Simulation summary

When Hf2CBi (space group P63/mmc) is calculated with DFT-r2SCAN, the Im ε_inter at ħω = 0.5 eV is 38, the Im ε_inter at ħω = 0.75 eV is 34, the Im ε_inter at ħω = 1 eV is 25, the Im ε_inter at ħω = 1.25 eV is 23, the Im ε_inter at ħω = 1.5 eV is 22 and the Im ε_inter at ħω = 2 eV is 15.

When Sn2InCo3 (space group P6/mmm) is calculated with DFT-r2SCAN, the optical absorption per unit volume of a small spherical particle in water between 400 and 700 nm is 14 μm²/μm³ and the optical absorption per unit volume of a small spherical particle in water between 700 and 1350 nm is 4.7 μm²/μm³.

We ran MACE-MPA-0 (machine-learned potential) on SnNa2Br4 (space group Cmmm) and found that its bulk modulus B0 is 12 GPa.

We ran DFT-r2SCAN on Pt3VY2Ge4 (space group P-4m2) and found that its modulus of rigidity (G) is 43.0 GPa, its Young's modulus of elasticity is 117 GPa, its Poisson's ratio ν is 0.36, its density ρ is 9.95 g/cm^3, its inverse volume compressibility is 136 GPa and its universal anisotropic index is 0.39.

We ran PET-MAD-S 1.6+D3(BJ) (machine-learned potential) on Bi4P2Se3 (space group P-3m1) and found that its wavenumber of the lowest-lying optical phonon at the Brillouin zone centre (negative if imaginary) is 20.89 1/cm.

When Hg2GeTe4 (space group I-4) (+2.25% shear strain between [001] and [100]) is calculated with DFT-HSE06, the computed band gap Eg is 0.82 eV. When unstrained Hg2GeTe4 (I-4) is measured, the band gap is 0.4 eV (polycrystal, Goldsmid-Sharp estimate from the measured Seebeck maximum).

When LaPd4ZnAl2 (space group R-3m) is calculated with DFT-r2SCAN, the real permittivity ε′ at 633 nm is -12 and the Im(ε) at 633 nm is 9.3.

We ran DFT-HSE06 on MoNbBr6Cl4 (space group P1) and found that its magnitude of the largest Mo magnetic moment within atomic spheres is 0.66 μB.

When SrAl2Te4 (space group I422) is calculated with DFT-PBEsol, the formation enthalpy is -0.80 eV per atom.

When HgSnCs2Br6 (space group R-3) is calculated with vdW-DF (remark: without LO-TO splitting), the top zone-centre optical mode is 160 1/cm.

When Mo3NbHf2 (space group R-3m) (+2% biaxial strain in the (0001) plane) is calculated with PET-MAD-S 1.6 (machine-learned potential), the E_strained − E_unstrained is 13.69 meV per atom and the average in-plane stress (tensile positive) is 5.476 GPa.

When FeGeS (space group P21/c) is calculated with r2SCAN + SOC, the SOC-induced valence-band spin splitting is 0.00 meV, the spin-splitting parameter α of the valence band is 0.00 eV Å, the spin splitting of the conduction band is 0.00 meV and the CB spin-splitting coefficient α is 0.00 eV Å.

When Pt2NiCo (space group Pmmm) is calculated with DFT-r2SCAN, the Co 3d partial density of states at the Fermi level per eV per Co atom is 1.04, the Ni 3d partial density of states at the Fermi level per eV per Ni atom is 1.33 and the Pt 5d partial density of states at the Fermi level per eV per Pt atom is 0.41.

When WGaLaO6 (space group P2/c) is calculated with DFT-r2SCAN, the formation enthalpy is -2.67 eV per atom.

When the (001) facet of Ti2Ge (space group I4/mmm) (7.1 Å film) is calculated with DFT (LDA), the electronic DOS in a window of about ±0.2 eV centered on the Fermi energy is 1.495 states/eV per atom.

When LiRb5O6 (space group Imm2) is calculated with DFT-PBEsol (remark: doubtful), the hole effective mass mh* harmonically averaged over directions is 4.011 m₀.

We ran r2SCAN+rVV10 on orthorhombic GeS2 (space group Fdd2) and found that its formation energy relative to the convex hull is 6 meV per atom, its cohesive energy is 3.80 eV per atom and its density ρ is 2.99 g/cm^3. Experiment gives it a density of 3.01 g/cm³ (orthorhombic). Experiment gives GeS2 (phase not stated) a cohesive energy of 3.63 eV per atom (heats of formation).

When Ag2Sr5N (space group Fmmm) is calculated with r2SCAN+rVV10, the daylight transmittance of a 10 nm film is 61 %, the hyperbolic bandwidth is 0.00 eV and the average interband dielectric loss factor ε″ over the 800–2500 nm band is 18.

We ran DFT-r2SCAN on ScPdSrSe3 (space group Cmcm) and found that its plasma energy is 2.01 eV, its Fermi-surface rms average of vF is 2.61 ×10⁵ m/s, its bulk resistivity × electron mean free path is 34.3 ×10⁻¹⁶ Ω m², its ħω_p,min is 0.98 eV, its ωp,max is 2.44 eV and its figure of merit ρλ along the optimal transport axis is 22.9 ×10⁻¹⁶ Ω m².

We ran r2SCAN + SOC on holes in KBaPO4 (space group Pnma) (remark: The holes are so heavy that they may hop rather than move in bands, which the calculation assumes) and found that its S at carrier concentration 1e+18 cm⁻³ and T = 300 K is 770 uV/K, its S at carrier concentration 1e+19 cm⁻³ and T = 300 K is 572 uV/K, its S at carrier concentration 1e+20 cm⁻³ and T = 300 K is 374 uV/K and its S at carrier concentration 1e+21 cm⁻³ and T = 300 K is 182 uV/K.

We ran DFT-HSE06 on AgCr4MnSe8 (space group F-43m) and found that its electronic DOS in a window of about ±0.4 eV centered on the Fermi energy is 0.190 states/eV per atom, its spin polarization around the Fermi energy is 63.46 % and its highest spin moment of any atom is 4.405 μB.

We ran r2SCAN+D3 on PtCs3 (space group P63/mcm) and found that its formation enthalpy is 0.04 eV per atom.

We ran DFT-r2SCAN on Fe3Rh4In (space group P4/mmm) and found that its saturation magnetisation μ_0M_s is 1.37 T, its unsigned degree of spin polarisation at EF is 66 % and its energy of the lowest non-ferromagnetic order relative to the ferromagnetic state is 46 meV per magnetic atom.

We ran r2SCAN+rVV10 on C12H19NO3 (space group P1) and found that its elastic constant C11 is 18.7 GPa, its elastic constant C12 is 8.0 GPa, its elastic constant C13 is 7.7 GPa, its elastic constant C22 is 14.8 GPa, its elastic constant C23 is 10.9 GPa and its elastic constant C33 is 13.5 GPa.

We ran DFT-r2SCAN on Au2AgPd (space group P4/mmm) and found that its real permittivity ε′ at 633 nm is -8.0 and its Im(ε) at 633 nm is 13.

We ran r2SCAN+rVV10 on C10H5BrO3 (space group P-1) and found that its Vzz(Br) is 76.7 ×10²¹ V/m², its quadrupole asymmetry parameter for bromine is 0.11, its magnitude of the Br quadrupole coupling constant is 573 MHz and its highest zero-field quadrupole resonance frequency of the Br nuclei is 287 MHz.

We ran r2SCAN+rVV10 on ordered Rb2.5Li0.5Sb (space group P63/mmc) and found that its Vzz(Li) is -0.36 ×10²¹ V/m², its quadrupole asymmetry parameter for lithium is 0.00, its magnitude of the Li quadrupole coupling constant is 0.352 MHz, its highest zero-field quadrupole resonance frequency of the Li nuclei is 0.176 MHz, its Vzz(Sb) is -1.40 ×10²¹ V/m² and its quadrupole asymmetry parameter for antimony is 0.00.

When the (0001) facet of Bi2RhZr6 (space group P-62m) (Zr3Bi2 termination above Zr3Rh) is calculated with DFT-r2SCAN, the WF is 3.75 eV.

We ran DFT-r2SCAN on AuAg3Sr (space group I4mm) and found that its optical absorption per unit volume of a small spherical particle in water between 400 and 700 nm is 41 μm²/μm³ and its optical absorption per unit volume of a small spherical particle in water between 700 and 1350 nm is 6.4 μm²/μm³.

When GaZn10LiGe8Se16S12 (space group C2) is calculated with r2SCAN+rVV10, the bulk modulus B0 is 43 GPa.

We ran r2SCAN+rVV10 on Ga2Hg3S6 (space group R3) and found that its magnetic moment is 0.00 μB per atom.

We ran r2SCAN+U on alpha-cobalt(II) metavanadate and found that its shortest V–O bond length is 1.67 Å and its shortest Co–O bond length is 1.99 Å.